{"compound": "VMo5Ge2", "space_group": "P-4m2", "method": "GGA-PBEsol", "remark": "without LO-TO splitting", "highest-frequency Γ mode without LO–TO splitting [cm^-1]": 290}
{"compound": "D022 NbPd3", "space_group": "I4/mmm", "method": "r²SCAN", "remark": "without LO-TO splitting", "highest-frequency Γ mode without LO–TO splitting [cm^-1]": 207}
{"compound": "Mg3SeTe2", "space_group": "#119", "method": "PET-MAD-S 1.6 (machine-learned potential)", "remark": "without LO-TO splitting", "highest-frequency Γ mode without LO–TO splitting [cm^-1]": 305}
{"compound": "chalcopyrite silver gallium selenide", "space_group": "#122", "method": "r²SCAN", "remark": "without LO-TO splitting", "highest-frequency Γ mode without LO–TO splitting [cm^-1]": 240, "observed": "highest zone-centre phonon = 254.8 cm⁻¹ (Raman scattering)"}
{"compound": "ZnSO4 (zinc sulfate)", "space_group": "#216", "method": "r²SCAN", "remark": "has imaginary modes; without LO-TO splitting", "highest-frequency Γ mode without LO–TO splitting [cm^-1]": 1173}
{"compound": "Ba2Fe2OSe2Cl2", "space_group": "#139", "method": "CHGNet 0.3.0 (machine-learned potential)", "remark": "without LO-TO splitting", "highest-frequency Γ mode without LO–TO splitting [cm^-1]": 252}
{"compound": "YAc3Be4O10", "space_group": "#1", "method": "r²SCAN", "remark": "without LO-TO splitting", "highest-frequency Γ mode without LO–TO splitting [cm^-1]": 870}
{"compound": "SnS2 (tin disulfide)", "space_group": "#166", "system": "(0001) biaxial strain, ε = -1.6%", "method": "PET-MAD-S 1.6+D3(BJ) (machine-learned potential)", "remark": "without LO-TO splitting", "highest-frequency Γ mode without LO–TO splitting [cm^-1]": 381, "observed": "unstrained SnS2 (P-3m1): highest zone-centre phonon = 339 cm⁻¹ (single crystal, room-temperature far-infrared reflectivity)"}
{"compound": "β-triniobium octabromide", "method": "revPBE+D3", "remark": "without LO-TO splitting", "highest-frequency Γ mode without LO–TO splitting [cm^-1]": 309, "observed": "highest zone-centre phonon = 310 cm⁻¹ (300 K, polarized Raman scattering)"}
{"compound": "Rb4B9S9", "space_group": "#2", "method": "r²SCAN", "remark": "without LO-TO splitting", "highest-frequency Γ mode without LO–TO splitting [cm^-1]": 1017}
{"compound": "CaLaFeTaO6", "space_group": "Pc", "method": "r²SCAN+U", "remark": "without LO-TO splitting", "highest-frequency Γ mode without LO–TO splitting [cm^-1]": 765}
{"compound": "inverse Heusler Fe2CoGe", "method": "SevenNet-0 (machine-learned potential)", "remark": "without LO-TO splitting", "highest-frequency Γ mode without LO–TO splitting [cm^-1]": 183}
{"compound": "Ti2V3Cu", "space_group": "#166", "method": "HSE", "remark": "without LO-TO splitting", "highest-frequency Γ mode without LO–TO splitting [cm^-1]": 345}
{"compound": "CaCu2Sn2", "space_group": "#12", "method": "AM05", "remark": "without LO-TO splitting", "highest-frequency Γ mode without LO–TO splitting [cm^-1]": 230}
{"compound": "Cd3HgS2Te2", "space_group": "#156", "system": "ε_[0001] = -1%, uniaxial", "method": "N12", "remark": "without LO-TO splitting", "highest-frequency Γ mode without LO–TO splitting [cm^-1]": 273}
{"compound": "LaAu5F8", "space_group": "#119", "system": "in the LaAg5F8 lattice", "method": "GGA-PBEsol", "remark": "without LO-TO splitting", "highest-frequency Γ mode without LO–TO splitting [cm^-1]": 443}
{"compound": "Y2NiGa", "space_group": "#123", "method": "GGA-PBEsol", "remark": "without LO-TO splitting", "highest-frequency Γ mode without LO–TO splitting [cm^-1]": 176}
{"compound": "AgAlSiS4", "space_group": "#82", "system": "(001) biaxial strain, ε = -0.5%", "method": "r²SCAN+D4", "remark": "without LO-TO splitting", "highest-frequency Γ mode without LO–TO splitting [cm^-1]": 528}
{"compound": "BaSrZn2O2Se2", "space_group": "#156", "method": "r²SCAN", "remark": "without LO-TO splitting", "highest-frequency Γ mode without LO–TO splitting [cm^-1]": 598}
{"compound": "AuNCO", "space_group": "#63", "method": "r²SCAN+D3(BJ)", "remark": "without LO-TO splitting", "highest-frequency Γ mode without LO–TO splitting [cm^-1]": 2197}
{"compound": "VB2 (vanadium diboride)", "space_group": "#166", "system": "in the WB2 lattice", "method": "GGA-PBEsol", "remark": "without LO-TO splitting", "highest-frequency Γ mode without LO–TO splitting [cm^-1]": 899}
{"compound": "SrCuAgSiSSe3", "space_group": "#1", "system": "in the SrCuAgGeSSe3 lattice", "method": "r²SCAN", "remark": "without LO-TO splitting", "highest-frequency Γ mode without LO–TO splitting [cm^-1]": 481}
{"compound": "YNbSn", "space_group": "P4/nmm", "method": "GGA-PBEsol", "remark": "without LO-TO splitting", "highest-frequency Γ mode without LO–TO splitting [cm^-1]": 208}
{"compound": "CaAl2Se2S2", "space_group": "#66", "method": "r²SCAN", "remark": "without LO-TO splitting", "highest-frequency Γ mode without LO–TO splitting [cm^-1]": 487}
{"compound": "W4AuGeC2", "space_group": "#187", "method": "GGA-PBEsol", "remark": "without LO-TO splitting", "highest-frequency Γ mode without LO–TO splitting [cm^-1]": 659}
{"compound": "SrHfSi3O9", "space_group": "P-6c2", "method": "r²SCAN", "remark": "without LO-TO splitting", "highest-frequency Γ mode without LO–TO splitting [cm^-1]": 1121}
{"compound": "AuSn2", "space_group": "#58", "method": "r²SCAN", "remark": "without LO-TO splitting", "highest-frequency Γ mode without LO–TO splitting [cm^-1]": 167}
{"compound": "Y2Ni2O7", "space_group": "#227", "method": "r²SCAN+U", "remark": "without LO-TO splitting", "highest-frequency Γ mode without LO–TO splitting [cm^-1]": 633}
{"compound": "Ag2As2Se5", "space_group": "C2/m", "method": "r²SCAN+rVV10", "remark": "without LO-TO splitting", "highest-frequency Γ mode without LO–TO splitting [cm^-1]": 280}
{"compound": "CsSnGaF6", "space_group": "#1", "method": "GGA-PBEsol", "remark": "without LO-TO splitting", "highest-frequency Γ mode without LO–TO splitting [cm^-1]": 530}
{"compound": "Hf3TiPd2", "space_group": "#99", "system": "(001) biaxial strain, ε = -1.6%", "method": "r²SCAN", "remark": "without LO-TO splitting", "highest-frequency Γ mode without LO–TO splitting [cm^-1]": 259}
{"compound": "Mg2Si2PSbAs2", "space_group": "#5", "system": "(001) biaxial strain, ε = -3%", "method": "GGA-PBEsol", "remark": "without LO-TO splitting", "highest-frequency Γ mode without LO–TO splitting [cm^-1]": 477}